We ran r2SCAN meta-GGA on hexagonal Gd2O2S (P-3m1) and found that its Néel point is 5.8 K, its mean-field transition temperature T<sub>MF</sub> is 11 K, its Curie-Weiss temperature θ<sub>CW</sub> is -33 K, its magnon band width is 1.6 meV, its maximum magnon velocity v<sub>max</sub> is 0.72 km/s and its spin-wave velocity along the slowest direction is 0.26 km/s. Experiment gives it a Néel temperature of 5.5 K (from the specific heat's peak, on a polycrystal). We ran r²SCAN+rVV10 on RbK2Ag3Bi2 (R-3m) and found that its avg. Bader vol. (Rb) is 31.1 Å3, its avg. Bader vol. (K) is 22.3 Å3, its avg. Bader vol. (Ag) is 28.1 Å3 and its avg. Bader vol. (Bi) is 46.9 Å3.